Crystal & Space group & System & Functional & Volume [Å³/atom] & experimental value \\
\hline
HfTa2AlC4 & P1, #1 & ordering with P1 symmetry, 50% of pairs unlike & DFT-PBEsol & 11.0 & - \\
BaSrC2O6 & Pm, #6 & - & DFT (LDA) & 13.6 & - \\
Sc8Fe2Pd & C2/m, #12 & - & DFT-r2SCAN & 20.9 & - \\
SrCa2WN4 & Pmn21, #31 & - & DFT-r2SCAN & 17.5 & SrCa2WN4 (Pbca): volume = 16.82 Å³/atom (diffraction) \\